| Compound | Symmetry | System | Functional | Remark | Result | measured |
|---|---|---|---|---|---|---|
| monoclinic RuPdSb6 | C2/m | - | r²SCAN+rVV10 | - | Ru 4d orbital occupancy per atom 7.6; normalized first moment of the occupied Ru 4d projected density of states about E_F -2.36 eV; Pd 4d orbital occupancy per atom 9.2; normalized first moment of the occupied Pd 4d projected density of states about E_F -4.19 eV; Sb 5s orbital occupancy per atom 1.7; normalized first moment of the occupied Sb 5s projected density of states about E_F -9.47 eV | - |
| monoclinic CsGeSbTe3 | P21/m | - | r²SCAN+rVV10 | - | electric field gradient (EFG) V_zz at cesium nuclei 5.87 ×10²¹ V/m²; asymmetry parameter of the electric field gradient at Cs 1; Cs quadrupolar coupling constant C_Q (absolute value) 0.487 MHz; position of the highest-frequency peak in the cesium NQR spectrum 0.093 MHz; electric field gradient (EFG) V_zz at germanium nuclei -6.86 ×10²¹ V/m²; asymmetry parameter of the electric field gradient at Ge 0.22 | - |
| orthorhombic PtSiS | Pca21 | - | WC | doubtful: it includes the strain energy of another functional's geometry | enthalpy of formation -0.80 eV per atom | - |
| Ta4MoFe | P4/mmm | - | r2SCAN | - | Ta 5d partial density of states at the Fermi level per eV per Ta atom 0.49; Mo 4d partial density of states at the Fermi level per eV per Mo atom 0.45; Fe 3d partial density of states at the Fermi level per eV per Fe atom 0.37 | - |
| orthorhombic Ga2AsP | Pmc21 | - | HSE06 | - | computed bandgap energy 1.71 eV | Ga2AsP (alloy, F-43m): band gap = 2.0 eV (300 K) |
| orthorhombic Ga(SH)S | Pna21 | - | r2SCAN | - | computed bandgap energy 3.08 eV | - |
| rhombohedral Ba3SrIrO6(02-21) slab | R-3c | terminated by O (out of BaSrO2) over O, Ba, Ir, Ba, O, O, BaSrO2 and O, from the bulk band edges | HSE06 | - | surface electron affinity 2.49 eV | - |
| monoclinic LiCuO2 | C2/m | - | r²SCAN+U | - | mean specific surface energy of the Wulff polyhedron 0.57 J m⁻²; relative area of the most exposed facet family in the Wulff construction 56 %; Wulff shape flatness 2.45; particle elongation (Gibbs–Wulff construction) 1.97; particle sphericity from the Wulff construction 0.67; formation energy at a particle size of 5 nm -1.184 eV per atom | - |
| orthorhombic Ti2Co2Ni | Cmcm | - | r2SCAN | - | enthalpy of formation -0.30 eV per atom | - |
| LiAgGeO2 | Cm | no spin | r2SCAN | - | ρ 6.49 g/cm³; cohesive energy 4.30 eV per atom; DOS(E_F) 0.062 per eV per atom | - |
| antiperovskite Sc3InN | Pm-3m | - | r2SCAN | - | Raman efficiency of the strongest peak 0 ×10⁻⁹ per cm per sr; total Raman scattering efficiency S 0 ×10⁻⁹ per cm per sr | - |
| monoclinic SrRuF5 | C2/c | - | r2SCAN | - | energy above hull (E_hull) 51 meV/atom; cohesive energy 4.64 eV per atom; ρ 4.04 g/cm³ | - |
| monoclinic Y6C2Se3S | C2/m | - | r2SCAN | - | mean net atomic charge of Y from Bader analysis 1.79 e; mean net atomic charge of C from Bader analysis -2.38 e; mean net atomic charge of Se from Bader analysis -1.47 e; mean net atomic charge of S from Bader analysis -1.60 e | - |
| orthorhombic Fe2Pd5Zn | Pbam | - | r2SCAN | - | largest sphere-integrated spin magnetisation 3.50 μB; altermagnetic stabilisation energy, min E_other − min E_AM -43 meV per magnetic atom | - |
| monoclinic Li2MnSnCl8 | P2/m | - | r²SCAN+U+rVV10 | - | magnetic moment 0.00 μB per atom | - |
| monoclinic Ba2TeSe4 | P21/m | - | r²SCAN+rVV10 | - | enthalpy of formation -1.36 eV per atom | - |